Within DFT-PBEsol, lutetium copper oxide (LuCu2O4) in I4_1/a is found to have a density of states within about 0.4 eV of the Fermi level of 0.396 states/eV per atom, a spin polarisation near the Fermi level of 28.77 % and a largest spin moment on one atom of 0.245 μB.
Within r²SCAN+rVV10, α-Cu(H2PO2)2 is found to have a shear modulus of 13.6 GPa, a Young's modulus of 34.1 GPa, a Poisson ratio of 0.25, a density of 2.85 g/cm³, a hydrostatic bulk modulus of 22.6 GPa and a universal anisotropy index of 1.3.
Within r²SCAN+U, cobalt ruthenium oxide (CoRuO4) in P2_1/c is found to have a net moment of 0.00 μB per atom.
Within DFT-r2SCAN, the Ba-Ca-Mg compound BaCa4Mg in Pmma is found to have a magnetisation of 0.005 T and a spin polarisation at Fermi level of 5 %.
Within r²SCAN+U, copper ruthenium oxide (CuRu3O12) in R3c is found to have a field gradient Vzz (Cu) of -0.104 ×10²¹ V/m², a field gradient's asymmetry (Cu) of 0.00, a quadrupole coupling size (Cu) of 0.554 MHz, a highest NQR line (Cu) of 0.277 MHz, a field gradient Vzz (Ru) of 6.80 ×10²¹ V/m² and a field gradient's asymmetry (Ru) of 0.33.
Within DFT (LDA), Sr2TeH2 in I4/mmm is found to have a mean electron mass of 0.37 electron masses.
SnS2 in Pbcn was studied in DFT-r2SCAN (remark: without LO-TO splitting), where its top optical phonon equals 348 cm⁻¹. In experiments on SnS2 (P-3m1), the highest zone-centre phonon is 339 cm⁻¹ (single crystal, room-temperature far-infrared reflectivity).
cesium manganese oxide (CsMn2O4) in Pmmn was studied in r²SCAN+U, where its electron mass (along c) equals 0.73 m_e, its electron mass (along a) equals 1.7 m_e and its electron mass (along b) equals 2.4 m_e.
Within DFT-HSE06, ScSb3S6 in R-3 is found to have a calculated least direct gap of 2.39 eV and a calculated band gap with spin-orbit coupling of 2.27 eV.
Within DFT-r2SCAN, A15 V3Ir in Pm-3n is found to have a unscreened plasma energy of free electrons of 3.97 eV, a lowest plasmon of 10.73 eV, a plasmonic quality −ε1/ε2 at 633 nm of 0.11, a sunlight absorbed by an opaque piece of 34 %, a daylight through a 10 nm film of 11 % and a mean interband ε2 from 800 to 2500 nm of 61.
Within DFT-r2SCAN, strontium calcium iridium oxide (Sr3CaIr2O9) in P2_1/c (T/K = 600) is found to have a lattice thermal conductivity (a) of 1.5 W/(m K), a lattice thermal conductivity (b) of 1.6 W/(m K) and a lattice thermal conductivity (c) of 1.6 W/(m K).
ZnBeSi2N4 in I-4 was studied in r²SCAN shifted to the HSE06 gap, where its onset of direct absorption at 1 per μm equals 5.56 eV, its calculated onset above band gap equals 0.78 eV, its onset of direct absorption at 10 per μm equals 6.05 eV, its direct absorption at 589 nm equals 0.00 per μm and its efficiency of an ideal solar cell 0.5 μm thick by direct absorption equals 0.0 %.
Within r²SCAN with HSE06 band edges, Co on Ta's site in M-YTaO4 in C2/c is found to have a transition level above valence band (0/-1) of 1.36 eV and a transition level below conduction band (0/-1) of 4.35 eV.
the Y-Ag-Al compound YAgAl2 in Cmcm was studied in DFT-r2SCAN, where its quadrupole coupling size (Al) equals 3.33 MHz and its highest NQR line (Al) equals 0.952 MHz.
Within r²SCAN shifted to the HSE06 gap, NiGa2Se4 in P1 is found to have a refractive index at long wavelengths of 2.72, an electronic permittivity of 7.41, a refractive index at 589 nm of 3.59, a birefringence at long wavelengths of 0.108, a birefringence at 589 nm of 0.454 and an onset of direct absorption at 1 per μm of 1.97 eV.
Within r²SCAN with spin–orbit coupling, the Zr-Mn-Cu compound Zr3Mn2Cu in P4/mmm is found to have an orbital moments (spins along c, Cu) of 0.003 μB and an orbital moments (spins along a, Cu) of 0.006 μB.
Within r²SCAN+rVV10, strontium technetium bromide (SrTcBr6) in C2/m is found to have a calculated band gap of 1.64 eV.
Within DFT-r2SCAN, C38H12F10N4 in P-1 is found to have a r2SCAN gap without the coupling of 1.53 eV.
NiPO4 in I4_1/a (under an applied pressure of 6 GPa) was studied in PBEsol+DMFT, where its largest lasting moment of a d shell in the paramagnet equals 2.741 μB and its largest instantaneous moment of a d shell equals 2.780 μB.
Within r²SCAN+D4, Li2Ge4S9 in Imm2 is found to have a bulk modulus of 31 GPa.
Within DFT-r2SCAN, the Ba-Mg-Zn-In compound Ba2MgZn3In4 in P-4m2 is found to have a wavelength (dip in reflectance) of 700 nm and a reflectance (dip in reflectance) of 52 %.
strontium tin sulfide (Sr5SnS6) in C2/m was studied in DFT-r2SCAN, where its volume equals 27.3 Å³ per atom.
Cd3Zn2S2Te3 in Imm2 was studied in DFT-HSE06, where its calculated widest gap near the Fermi level equals 1.537 eV and its calculated gap between filled and empty levels equals 1.537 eV.
Within DFT-r2SCAN, D019 ZrNi3 is found to have a volume of 12.8 Å³ per atom. When ZrNi3 (P63/mmc) is measured, the volume is 13.13 Å³/atom (diffraction).